Simulation summary

compound  symmetry  system  theory  remark  result  measured
orthorhombic KY(SeO3)2  Pnma  -  HSE06 hybrid DFT  -  calculated E_g (direct) 5.71 eV; calculated SOC-corrected band gap 5.70 eV  -
tetragonal Zr2Ni4AlSi3  P-4m2  -  r2SCAN meta-GGA  -  ε_1 at 633 nm 2.7; absorptive part ε_2 of the complex permittivity for 633 nm light 15  -
orthorhombic K2TlNbO4  Fmm2  -  r2SCAN meta-GGA  -  energy separation between the two highest valence bands 0.88 eV  -
BaSn2  P-3m1  -  HSE06 with spin–orbit coupling  -  intrinsic charge-carrier density (n_i, 300 K) 1.3e+19 cm⁻³; intrinsic charge-carrier density (n_i, 600 K) 3.4e+19 cm⁻³; intrinsic charge-carrier density (n_i, 900 K) 6.5e+19 cm⁻³  -
monoclinic NaAgF5  C2/c  -  r2SCAN meta-GGA  -  Ag 4d partial density of states at the Fermi level per eV per Ag atom 0.15; F 2p partial density of states at the Fermi level per eV per F atom 0.039  -
trigonal Sr2SnSe3  P-3m1  -  AM05  -  ΔE_f -1.47 eV/atom  -
orthorhombic Si2OTeF4  Cmcm  -  r²SCAN+rVV10  -  calculated density 3.27 g/cc; energy relative to competing phases 76 meV atom⁻¹; atomization energy per atom 4.97 eV/atom  -
orthorhombic VPd11  Cmmm  -  r2SCAN meta-GGA  -  bulk modulus 183 GPa  -
1:2 ordered perovskite Ba3CoNb2O9  -  temperature: 600 K  r²SCAN+U  -  phonon frequency below which 50% of the heat is carried for a grain size of 100 nm 82 cm-1; phonon frequency below which 90% of the heat is carried for a grain size of 100 nm 326 cm-1  -
orthorhombic Ce2FeGe4  Amm2  -  DFT (PBEsol)  -  mean atomic volume 19.4 A^3/atom  -
YScO3  Ibca  -  r²SCAN+rVV10  -  modulus of rigidity 74 GPa; Young's modulus E 192 GPa  -
rhombohedral Zn3GaCr8S16  R3m  temperature: 300 K  r2SCAN meta-GGA  -  upper cut-off frequency enclosing 50% of the integrated spectral thermal conductivity κ(ω) 68 cm-1; upper cut-off frequency enclosing 90% of the integrated spectral thermal conductivity κ(ω) 138 cm-1  -
Sc2YAl2N5  R3m  +3% biaxial strain in the (0001) plane, other dimensions held  HISS  -  lowest optical phonon frequency at Γ (imaginary shown as negative) 60.93 cm-1  -
orthorhombic LaSb3O9  Cmcm  interstitial hydrogen atom, at the chemical potential limit most favorable to the defect  r²SCAN with HSE06 band edges  further charges may be stable  formation energy in the +1 charge state with the Fermi level at the valence band maximum -2.08 eV  -
orthorhombic Ba2SrIr  Immm  -  r²SCAN+rVV10  metallic, and in good metals electrons carry most of the heat  K/G 1.62; longitudinal speed of sound 2.34 km s⁻¹; shear-wave speed c_s 1.36 km s⁻¹; Debye sound velocity v_D 1.51 km s⁻¹; Debye temp. 126 K; minimum lattice thermal conductivity 0.22 W/(m K)  -
monoclinic Cs2Mg3F8  C2/m  -  r²SCAN shifted to the HSE06 gap  -  refractive index extrapolated to infinite wavelength 1.42; high-frequency dielectric constant ε_∞ 2.02; optical constant n at 589 nm 1.43; birefringence Δn at long wavelengths 0.003; birefringence at 589 nm 0.003; ν_d 95  -
MgCd2STe2  P3m1  -  N12  -  mean atomic volume 30.3 A^3/atom  -
rhombohedral Gd3YO6  R-3  -  r2SCAN meta-GGA  -  occupation n_2p per O atom 4.9; barycentre of the filled part of the O 2p band referenced to the valence band edge E_v -1.40 eV  -
Zr2WTc3  P63/mmc  -  a learned potential, on a structure that the potential relaxed and DFT didn't  -  V_MLIP (MLIP-relaxed geometry, not DFT-relaxed) 17.25 A^3/atom; ΔE_f with both energy and relaxation from an ML potential instead of DFT -0.253 eV/atom; energy relative to competing phases from a machine-learning potential, on a geometry optimized with the potential but not with DFT 59 meV atom⁻¹  -
orthorhombic HfCoRhPt  Pmmm  -  r2SCAN meta-GGA  -  interband imaginary permittivity ε″ at 3 eV 25; interband imaginary permittivity ε″ at 5 eV 10  -
orthorhombic SrAu2SnS4  I222  CB electrons  r²SCAN with spin–orbit coupling  -  absolute Seebeck coefficient S(T = 600 K) at doping level N = 1e+18 cm⁻³ -476 μV/K; absolute Seebeck coefficient S(T = 600 K) at doping level N = 1e+19 cm⁻³ -281 μV/K; absolute Seebeck coefficient S(T = 600 K) at doping level N = 1e+20 cm⁻³ -112 μV/K; absolute Seebeck coefficient S(T = 600 K) at doping level N = 1e+21 cm⁻³ -52 μV/K  -
monoclinic ordered Bi2Se0.5S2.5  C2/m  CB electrons  HSE06 with spin–orbit coupling  -  (PF/τ)_max (300 K) 7.5 ×10¹⁰ W/(m K² s); (PF/τ)_max (600 K) 20 ×10¹⁰ W/(m K² s); (PF/τ)_max (900 K) 32 ×10¹⁰ W/(m K² s)  -
rhombohedral Sn4TeSeS6  R3m  -  optPBE-vdW  -  ΔE_f -0.41 eV/atom  -
tetragonal MgAl2SiN4  I-42m  (1 1 0) surface plane  band alignment in G0W0 (on r²SCAN's bands)  from the mean of two faces 0.8 eV apart  G0W0 ionization potential of the most stable surface 7.46 eV; E_vac − E_CBM (G_0W_0) 2.17 eV  -
triclinic SrAg2GeS2Se2  P1  -3% (010) biaxial strain  DFT (PBEsol)  -  strain energy E_s 7.240 meV atom⁻¹; mean in-plane stress σ_∥ (positive = tensile) -1.614 GPa  -
interface of AlxGa1−xAs (x = 0.9375) with AlxGa1−xAs (x = 0.1875), strained to GaAs (001)  -  -  HSE06 with spin–orbit coupling  -  conduction-band offset (second layer minus the first layer) 0.004 eV; valence-band offset (first layer minus the second layer) -0.439 eV; calculated band gap of the first layer 1.968 eV; calculated band gap of the second layer 1.534 eV  -
Pb3Sn2SeTe4  Imm2  -  HSE06 hybrid DFT  -  calculated bandgap energy 0.60 eV  -
trigonal Ru6Co4CuNi  P3m1  -  DFT (PBEsol)  -  density of states within about 0.4 eV of the Fermi energy 0.952 states/eV per atom; spin polarization P close to the Fermi level -25.28 %; maximum site-projected spin moment 1.756 μ_B  -
orthorhombic Sr2NbO3N  Cmcm  -  r2SCAN meta-GGA  -  principal EFG component V_zz at the Sr site -5.82 ×10²¹ V/m²; asymmetry parameter of the electric field gradient at Sr 0.25; absolute value of the nuclear quadrupole coupling constant of strontium 42.9 MHz; highest Sr NQR frequency 7.12 MHz; principal EFG component V_zz at the Nb site 2.17 ×10²¹ V/m²; asymmetry parameter of the electric field gradient at Nb 0.05  -
monoclinic BaAg2SiTeSe3  Cm  -  r²SCAN+rVV10 shifted to the HSE06 gap  -  refractive index extrapolated to infinite wavelength 2.63; high-frequency dielectric constant ε_∞ 6.94; optical constant n at 589 nm 2.91; birefringence Δn at long wavelengths 0.238; birefringence at 589 nm 0.320; energy at which direct absorption first reaches 1 per micrometre 2.36 eV  -
rhombohedral TlBS2  R-3m  -  r2SCAN meta-GGA  -  mean atomic volume 21.4 A^3/atom  volume = 20.49 Å³/atom (diffraction)
Cu2Ge3Te4  C2/m  -  r²SCAN+rVV10  -  barycentre of the filled part of the Te 5s band referenced to the valence band edge E_v -11.63 eV; occupation n_5p per Te atom 4.3; barycentre of the filled part of the Te 5p band referenced to the valence band edge E_v -3.26 eV  -